Calculated properties

Formula & Space group & System & Functional & Remark & Result & lab value \\
\hline
Pb2MnO4 & P-42_1c, #114 & r2SCAN+U relaxed structure & r2SCAN0 & - & computed Eg (direct) 3.60 eV & - \\
AgCuZrSe3 & Cmcm, #63 & - & hybrid DFT (HSE06) & - & computed Eg (direct) 0.90 eV; computed band gap including spin-orbit coupling 0.83 eV & - \\
GeSe & I4/m, #87 & - & hybrid DFT (HSE06) & - & computed Eg (direct) 1.51 eV; computed band gap including spin-orbit coupling 1.28 eV & GeSe (Pnma): smallest direct gap 1.15 eV (single crystal, room-temperature absorption); GeSe (orthorhombic distorted rocksalt, Pnma): band gap 1.1 eV \\
La3Ga5SnO14 & P321, #150 & - & hybrid DFT (HSE06) & - & computed Eg (direct) 5.27 eV & band gap 4.6 eV (langasite family) \\
Rb2CrSe2 & Ibam, #72 & - & hybrid DFT (HSE06) & - & computed Eg (direct) 2.19 eV & - \\
hexagonal ZnS & - & - & r2SCAN+rVV10 & - & computed Eg (direct) 2.78 eV & band gap 3.91 eV (2H, 2 K, gap at Gamma) \\
Rb2SeBr4Cl2 & I4/mmm, #139 & - & r2SCAN+rVV10 & - & computed Eg (direct) 2.35 eV & - \\
FeGa2Cl8 & C2/c, #15 & - & r2SCAN+U+rVV10 & - & computed Eg (direct) 3.25 eV & - \\
hexagonal LaBr3 & P63/m & on the r2SCAN+rVV10 structure & HSE06 with spin-orbit coupling & - & computed Eg (direct) 4.44 eV & band gap 5.9 eV \\
Cs2NbAt2Br4 & I4/mmm & - & hybrid DFT (HSE06) & - & computed Eg (direct) 1.09 eV & - \\
Nd(BF4)3 & P6_3/m, #176 & - & hybrid DFT (HSE06) & 4f levels left out & computed Eg (direct) 10.24 eV & - \\
AgBi5S8 & F-43m & - & hybrid DFT (HSE06) & - & computed Eg (direct) 2.21 eV; computed band gap including spin-orbit coupling 1.48 eV; computed minimum direct band gap with spin-orbit coupling 1.65 eV & - \\